Calculated properties

[MACE-MPA-0 (machine-learned potential)] Ni7Hg (Fm-3m): formation energy = 0.18 eV/atom
[PBEsol] CuTa2Zr2 (I4/mmm, No. 139): formation energy = -0.02 eV/atom
[r2SCAN] Al3Be2BO8 (P21/m, No. 11): formation energy = -3.04 eV/atom
[r2SCAN] Al4N3As (Pmm2, No. 25): formation energy = -1.09 eV/atom
[r²SCAN-L] Heusler Ni2HfAl (Fm-3m): formation energy = -0.61 eV/atom [expt.: formation enthalpy -232.8 kJ/mol, or -0.6032 eV/atom (high-temperature direct synthesis calorimetry)]
[r2SCAN] β-AlLiO2: formation energy = -2.96 eV/atom [expt.: AlLiO2 (P41212): formation enthalpy -1190 kJ/mol (298 K, Kubaschewski's thermochemical tables)]
[r2SCAN] Sn2Sc6CN (P4/mmm, No. 123): formation energy = -1.10 eV/atom
[r2SCAN] ZnPdCe (P-62m, No. 189): formation energy = -0.67 eV/atom
[SevenNet-l3i5 (machine-learned potential)] Al3Ru2Mg (P4/mmm, No. 123): formation energy = -0.58 eV/atom
[PBEsol] Sc4TiIr5 (P4/mmm): formation energy = -0.96 eV/atom
[r²SCAN+rVV10] C20H22N2O (P1, No. 1): formation energy = -0.10 eV/atom
[r²SCAN+rVV10] BeB2S4 (I-4, No. 82): formation energy = -0.70 eV/atom
[r2SCAN] LiNbO3-type ZnGeO3: formation energy = -1.73 eV/atom
[PBEsol] ordered MgZr0.5Ti0.5N2 (P2/m, No. 10): formation energy = -1.44 eV/atom
[r2SCAN] La4Al3InSe8 (Cm): formation energy = -1.58 eV/atom
[r2SCAN] InNiMg4 (P4/mmm, No. 123): formation energy = -0.06 eV/atom